DFT results

Within HSE06, FrNa5As2 in Immm, orthorhombic is found to have a theoretical min. direct gap of 0.33 eV, a theoretical Eg (with SOC) of 0.28 eV and a theoretical spin-orbit-corrected direct band-gap energy of 0.28 eV.
C18H16CoN14O2 in P-1, triclinic was studied in r²SCAN+rVV10, where its theoretical min. direct gap equals 1.78 eV.
Li2SrCu2N2 in P4/mbm was studied in HSE06, where its theoretical min. direct gap equals 0.49 eV.
NaLiNi(PO4)F in P2_1/c, monoclinic was studied in HSE06, where its theoretical min. direct gap equals 5.95 eV.
C13H13BrN2O2 in P2_1, monoclinic was studied in HSE06, where its theoretical min. direct gap equals 4.81 eV and its theoretical Eg (with SOC) equals 4.68 eV.
Sr2Bi2O5 in Pnma, orthorhombic was studied in r²SCAN0, where its theoretical min. direct gap equals 4.29 eV.
K3Mn2F7 in I4/mmm was studied in r²SCAN+U, where its theoretical min. direct gap equals 3.99 eV.
Within HSE06, CdTe in Pbca, orthorhombic is found to have a theoretical min. direct gap of 1.67 eV, a theoretical Eg (with SOC) of 1.41 eV and a theoretical spin-orbit-corrected direct band-gap energy of 1.41 eV. Experimentally, CdTe (F-43m) has a band gap of 1.44 eV (298 K). Experimentally, CdTe (sphalerite, F-43m) has a band gap of 1.5 eV (at Γ).
RbPbMoF6 in Imma, orthorhombic was studied in r²SCAN+U, where its theoretical min. direct gap equals 3.20 eV and its theoretical Eg (with SOC) equals 2.90 eV.
Within HSE06, Ca3PBr3 in Pm-3m, cubic is found to have a theoretical min. direct gap of 2.53 eV.
RuBrF4 in P1, triclinic was studied in HSE06, where its theoretical min. direct gap equals 0.44 eV.
Within HSE06, Gd3AlO6 in P-1, triclinic is found to have a theoretical min. direct gap of 4.82 eV and a theoretical Eg (with SOC) of 4.79 eV.
Rb3LaHo2Se6 in C2/m, monoclinic was studied in r²SCAN+rVV10 (remark: 4f levels left out), where its theoretical min. direct gap equals 2.74 eV.
Within HSE06, Mg3Ti2O7 in Cmc2_1, orthorhombic is found to have a theoretical min. direct gap of 4.62 eV, a ρ of 3.88 g/cm^3 and an energy relative to competing phases of 74 meV per atom.
Within HSE06, GaNbO4 in C2/m, monoclinic is found to have a theoretical min. direct gap of 5.41 eV and a theoretical Eg (with SOC) of 5.12 eV.
Bi2Zr2O7 in Fd-3m was studied in HSE06, where its theoretical min. direct gap equals 4.03 eV and its theoretical Eg (with SOC) equals 3.45 eV. When Bi2Zr2O7 (defect fluorite, Fm-3m) is measured, the band gap is 2.27 eV (powder, UV-Vis-NIR diffuse reflectance).